DFT results

We ran r2SCAN on tetragonal Ga4PAs2Sb [P-42m, no. 111] and found that its heat of formation is -0.38 eV per atom.
We ran r2SCAN on tetragonal ScMg2ZrCu2Au2 [P-4m2, no. 115] and found that its heat of formation is -0.46 eV per atom.
We ran r2SCAN on monoclinic Ba2Sr3In2 [C2/m, no. 12] and found that its elastic constant C11 is 14.9 GPa, its elastic constant C12 is 17.3 GPa, its elastic constant C13 is 11.5 GPa, its elastic constant C22 is 34.7 GPa, its elastic constant C23 is 12.4 GPa and its elastic constant C33 is 32.1 GPa.
We ran r2SCAN on monoclinic WNi2Pt6 [C2/m, no. 12] and found that its Bader volume averaged over W sites is 12.5 Å^3, its Bader volume averaged over Ni sites is 10.3 Å^3 and its Bader volume averaged over Pt sites is 15.9 Å^3.
When triclinic C10H20MgO12 [P-1, no. 2] is calculated with r2SCAN+rVV10, the occupation n_1s per H atom is 0.5, the band center ε_1s − E_VBM of occupied H states is -7.21 eV, the occupation n_2p per C atom is 2.5, the band center ε_2p − E_VBM of occupied C states is -5.67 eV, the occupation n_2p per O atom is 4.8 and the band center ε_2p − E_VBM of occupied O states is -4.92 eV.
We ran r2SCAN on tetragonal CrRu4Ga3 [I4/mmm, no. 139] and found that its average interband contribution to Im(ε) in the 800–2500 nm range is 28.
We ran r2SCAN on PuNi3-type NdIr3 and found that its closest Ir–Ir contact distance is 2.61 Å and its nearest-neighbour Nd–Ir distance is 3.09 Å.
When rhombohedral ScAs3Se6 [R3m, no. 160] is calculated with vdW-DF-cx, the heat of formation is -0.52 eV per atom.
When Na2GeTeO6 [P-31c] (at 600 K) is calculated with r2SCAN, the cubic anharmonic force as a percentage of the harmonic force at classical thermal displacements is 18, the percentage share of four-phonon interactions in the scattering of heat-conducting phonons is 14 and the percentage contribution of tunneling to thermal conductivity is 13.
We ran r2SCAN on the CoGa/CdSe(10-10) interface and found that its interfacial energy is 0.93 J/m².
When orthorhombic V2MoO8 [Cmm2, no. 35] is calculated with PBEsol, the softest optical mode frequency at q = 0 (negative if unstable) is -121.1 cm⁻¹.
When Au2NiAg3In2 [C222] is calculated with r2SCAN, the heat of formation is -0.06 eV per atom.
We ran r2SCAN+SOC on orthorhombic AgScSnS4 [Imma, no. 74] (remark: The undoped crystal's own electrons and holes change the coefficient by 10 μV/K or more up to 10¹⁹ per cm³ at 600 K and up to 10²⁰ at 900 K, and the second set's often at heavier doping and lower temperature too. Those values, of which some even have their sign reversed, hang on the gap, and on giving electrons and holes the same relaxation time. r2SCAN usually makes a gap too narrow. HSE06 gives these bands a gap of 0.92 eV) and found that its intrinsic c-axis thermopower at 300 K is -421 μV K⁻¹, its intrinsic c-axis thermopower at 600 K is -175 μV K⁻¹ and its intrinsic c-axis thermopower at 900 K is -107 μV K⁻¹.
We ran r2SCAN+U on monoclinic Bi2CoPdO5 [P2/m, no. 10] and found that its largest atomic magnetic moment is 2.49 μ_B, its μ_0M_s is 0.00 T and its lowest energy among non-FM spin configurations, referenced to FM is -5 meV per magnetic atom.
When rhombohedral ordered In0.2Ga0.8N [R3m, no. 160] is calculated with PBEsol, the calculated band gap Eg is 0.63 eV. As measured, In0.2Ga0.8N (alloy, P63mc) has a band gap of 2.58 eV (film, 51 nm, band-edge photoluminescence peak).
When orthorhombic BaCu3O4 [Cmmm, no. 65] (at 300 K) is calculated with r2SCAN, the wavenumber below which vibrational modes carry 50% of the heat current is 68 cm⁻¹ and the wavenumber below which vibrational modes carry 90% of the heat current is 247 cm⁻¹.